Values from experiment

compound	value (measured) [cm3/mol]
MgO (Fm-3m, powder): Excess volume of mixing parameter W (±0.016) of rock-salt Mg(1-x)Zn(x)O, in V = (1-x)V(MgO) + xV(ZnO) + W x(1-x), fitted to molar volumes measured at ambient conditions for x up to 0.745. Positive means a volume above the linear interpolation; it is within two standard deviations of zero	0.025